| Compound | Symmetry | Case | lab value | Theory | Result |
|---|---|---|---|---|---|
| Rb$_{2}$Zn$_{5}$As$_{4}$ | Cmcm | - | - | r2SCAN | distance between the nearest zinc and arsenic atoms 2.48 Å; distance between the nearest rubidium and arsenic atoms 3.43 Å |
| ScCuP$_{2}$ | Fmm2 | - | - | r2SCAN | first-neighbor distance r(P–P) 2.24 Å; distance between the nearest copper and phosphorus atoms 2.38 Å; distance between the nearest scandium and phosphorus atoms 2.71 Å |
| RuAs$_{3}$ | P$\bar{1}$ | - | - | r2SCAN | n(Ru 4d) per atom summed over filled states 7.4; occupied Ru 4d band center relative to the valence band maximum -2.30 eV; n(As 4s) per atom summed over filled states 1.6; occupied As 4s band center relative to the valence band maximum -11.11 eV; n(As 4p) per atom summed over filled states 3.3; occupied As 4p band center relative to the valence band maximum -3.67 eV |
| Si | P-62m | - | Si (diamond cubic, Fd-3m): band gap = 1.12 eV (300 K, absorptance spectroscopy with Tauc analysis) | HISS | calculated band-gap energy 0.0 eV |
| Ni5CuGa3 | P63/mcm | - | - | r2SCAN | ω$_{p}$ 4.22 eV; root-mean-square Fermi velocity 3.96 ×10⁵ m/s; interconnect figure of merit ρλ 12.1 ×10⁻¹⁶ Ω m²; lowest Drude plasma frequency 4.05 eV; ħω_p (max) 4.30 eV; ρ × λ (best axis) 11.9 ×10⁻¹⁶ Ω m² |
| CuAu-ordered In$_{0.5}$Al$_{0.5}$As | - | v$_{\mathrm{Al}}$ defect | - | HSE06 | transition level (+3/+1) above E$_{v}$ 0.11 eV; transition level (+3/+1) below E$_{c}$ 1.42 eV; transition level (+1/-2) above E$_{v}$ 0.88 eV; transition level (+1/-2) below E$_{c}$ 0.65 eV; triple acceptor level (-2/-3) above E$_{v}$ 1.01 eV; triple acceptor level (-2/-3) below E$_{c}$ 0.52 eV |
| SrLa$_{2}$S$_{2}$F$_{4}$ | I4/mmm | - | - | SevenNet-0+D3(BJ) (machine-learned potential) | C44 40.94 GPa; VRH Poisson's ratio 0.304; aggregate compressional wave velocity V$_{P}$ 5.134 km s⁻¹; v$_{t}$ (polycrystal) 2.726 km s⁻¹; elastic Debye temperature θ$_{D}$ 346.9 K |
| CaLaNS | R3m | electrons | - | r2SCAN with spin–orbit coupling | Seebeck coefficient at 300 K and a carrier concentration of 1e+18 cm⁻³ -563 μV/K; Seebeck coefficient at 300 K and a carrier concentration of 1e+19 cm⁻³ -366 μV/K; Seebeck coefficient at 300 K and a carrier concentration of 1e+20 cm⁻³ -179 μV/K; Seebeck coefficient at 300 K and a carrier concentration of 1e+21 cm⁻³ -51 μV/K |